First-principles data

HgZnBe2Te4 in I-4 by hybrid DFT (HSE06) => computed Eg^dir 2.23 eV, computed Eg (with SOC) 1.84 eV
C9H8N2S in P43 by hybrid DFT (HSE06) => computed Eg^dir 3.58 eV, computed Eg (with SOC) 3.56 eV
CsCl-type TlBr in No. 221 by rev-vdW-DF2 => computed Eg^dir 1.81 eV; vs experiment: smallest direct gap = 3.05 eV (optical)
MgGaCrS4 in Imma by hybrid DFT (HSE06) => computed Eg^dir 2.34 eV
Br2 F2 Os1 in No. 65 by hybrid DFT (HSE06) => computed Eg^dir 2.46 eV
Bi3 In1 S6 in No. 36 by hybrid DFT (HSE06) => computed Eg^dir 2.23 eV, computed Eg (with SOC) 1.46 eV, computed spin-orbit-corrected direct band-gap energy 1.54 eV
O4 Sc1 Ta1 in No. 65 by hybrid DFT (HSE06) => computed Eg^dir 4.20 eV
F6 O1 Zn4 in No. 186 by hybrid DFT (HSE06) => computed Eg^dir 4.43 eV, computed Eg (with SOC) 4.43 eV
AgSbTeSe in Cm by hybrid DFT (HSE06) => computed Eg^dir 0.12 eV, computed Eg (with SOC) 0.00 eV
In4 S4 Sn1 in No. 205 by hybrid DFT (HSE06) => computed Eg^dir 2.19 eV, computed Eg (with SOC) 2.13 eV, computed spin-orbit-corrected direct band-gap energy 2.13 eV
MnF₃·3H₂O in No. 14 by r²SCAN+U+rVV10 => computed Eg^dir 1.78 eV
cotunnite SrF₂ by DFT (r2SCAN) => computed Eg^dir 8.15 eV
Pb3O2(OH)Cl in Pmc21 by hybrid DFT (HSE06) => computed Eg^dir 3.06 eV, computed Eg (with SOC) 2.94 eV, computed spin-orbit-corrected direct band-gap energy 2.94 eV
chalcopyrite AgFeSe₂ by r²SCANh => computed Eg^dir 1.70 eV
LiSr2CuN2 in P42/mnm by hybrid DFT (HSE06) => computed Eg^dir 1.32 eV, computed Eg (with SOC) 1.32 eV
SrZnO2 in Pnma by hybrid DFT (HSE06) => computed Eg^dir 3.84 eV; vs experiment: SrZnO2 (Pnma): band gap = 3.95 eV (nanostructure, optical absorption edge)
As2 Cr1 O7 Zn1 in No. 14 by hybrid DFT (HSE06) => computed Eg^dir 2.22 eV
Ba1 Ga2 O6 Si1 in No. 15 by hybrid DFT (HSE06) => computed Eg^dir 4.89 eV, computed Eg (with SOC) 4.78 eV
C₁₂H₂₈N₁₂O₂ in No. 2 by hybrid DFT (HSE06) => computed Eg^dir 3.61 eV, computed Eg (with SOC) 3.58 eV
C4 La1 N8 Rb1 Si1 in No. 82 by hybrid DFT (HSE06) => computed Eg^dir 5.69 eV, computed Eg (with SOC) 5.60 eV
EuTcO3 in Pnma by hybrid DFT (HSE06) => computed Eg^dir 1.21 eV, mass density 8.07 g cm⁻³, energy above the convex hull of competing phases 34 meV/atom
PdIr2F9 in P-1 by hybrid DFT (HSE06) => computed Eg^dir 0.70 eV
Cs3ScSb2 in Ibam by hybrid DFT (HSE06) => computed Eg^dir 1.32 eV, computed Eg (with SOC) 1.30 eV, computed spin-orbit-corrected direct band-gap energy 1.30 eV
Ir1 O6 Pt1 Rb1 in No. 149 by DFT (r2SCAN) => computed Eg^dir 0.21 eV, computed Eg (with SOC) 0.00 eV
F4 Rh1 in No. 65 by hybrid DFT (HSE06) => computed Eg^dir 2.07 eV
Al1 Cd1 Sb1 Te1 in No. 160 by hybrid DFT (HSE06) => computed Eg^dir 1.68 eV
Zn₂SiO₄-IV by hybrid DFT (HSE06) => computed Eg^dir 4.65 eV, computed Eg (with SOC) 4.65 eV; vs experiment: Zn2SiO4 (willemite, R-3): band gap = 5.4 eV
Li1 Np5 S8 in No. 1 by hybrid DFT (HSE06) => computed Eg^dir 1.72 eV
GaPO₄·H₂O in No. 15 by hybrid DFT (HSE06) => computed Eg^dir 6.39 eV, computed Eg (with SOC) 6.39 eV
MgC2O4 in P21/c by hybrid DFT (HSE06) => computed Eg^dir 5.30 eV
C6 F4 O2 in No. 14 by hybrid DFT (HSE06) => computed Eg^dir 2.77 eV, computed Eg (with SOC) 2.74 eV
Be1 S2 Zn1 in No. 26 by hybrid DFT (HSE06) => computed Eg^dir 4.55 eV